First-principles data

ordered CsI0.75Br0.25 (Im-3m) by PET-OMAD-S (machine-learned potential) -> polycrystalline shear modulus in the Voigt-Reuss-Hill approximation 7.90 GPa, VRH Young's modulus 19.72 GPa, maximum phonon frequency at Γ (simulation cell) 72.97 cm^-1, ΔE_mix vs. Pm-3m CsBr and Pm-3m CsI 10.27 meV/atom, polycrystalline Poisson's ratio ν (Hill average) 0.248, longitudinal sound velocity vl (polycrystalline) 2.242 km s⁻¹
LiPtGa2 (Fm-3m) by PET-OMAD-S (machine-learned potential) -> polycrystalline shear modulus in the Voigt-Reuss-Hill approximation 21.73 GPa, VRH Young's modulus 61.20 GPa, C11 113.0 GPa, C12 110.2 GPa, C44 65.65 GPa, polycrystalline Poisson's ratio ν (Hill average) 0.408
ordered HgTe0.75Se0.25 (P-43m) by PBEsol (remark: doubtful) -> polycrystalline shear modulus in the Voigt-Reuss-Hill approximation 11.26 GPa, VRH Young's modulus 31.13 GPa, polycrystalline Poisson's ratio ν (Hill average) 0.382, longitudinal sound velocity vl (polycrystalline) 2.732 km s⁻¹, transverse sound velocity vt of the polycrystalline aggregate 1.193 km s⁻¹, Debye temperature derived from elastic moduli 124.8 K
BeZnSeTe (R3m), ε_biax = -2% in the (0001) plane by PBEsol -> polycrystalline shear modulus in the Voigt-Reuss-Hill approximation 35.30 GPa, VRH Young's modulus 90.89 GPa, C11 126.7 GPa, C12 47.85 GPa, C13 38.51 GPa
cubic perovskite KZnF3 by PBEsol -> polycrystalline shear modulus in the Voigt-Reuss-Hill approximation 36.77 GPa, VRH Young's modulus 95.98 GPa, C11 139.6 GPa, C12 53.43 GPa, C44 33.07 GPa; vs experimental value: shear modulus 39.2 GPa (perovskite, 295 K, Hill average of measured single-crystal constants, ultrasonic pulse), C11 134.5 GPa, C12 52.7 GPa, C44 38.1 GPa
ordered Sn0.375Si0.625 (P-4m2) by PBEsol -> polycrystalline shear modulus in the Voigt-Reuss-Hill approximation 41.17 GPa, VRH Young's modulus 102.7 GPa, C11 127.9 GPa, C12 28.65 GPa, C13 47.61 GPa, C33 107.3 GPa
chalcopyrite CuGaTe2 by PET-OMAD-S (machine-learned potential) -> polycrystalline shear modulus in the Voigt-Reuss-Hill approximation 22.43 GPa, VRH Young's modulus 58.99 GPa, C11 71.35 GPa, C12 44.30 GPa, C13 43.94 GPa, C33 71.36 GPa; vs experimental value: Young's modulus 60.4 GPa (chalcopyrite, ultrasound)
ordered Hf0.5Ti0.5N (R3m) by PET-OMat-S (machine-learned potential) -> polycrystalline shear modulus in the Voigt-Reuss-Hill approximation 80.07 GPa, VRH Young's modulus 210.5 GPa, C11 308.6 GPa, C12 137.4 GPa, C13 122.2 GPa, C33 323.6 GPa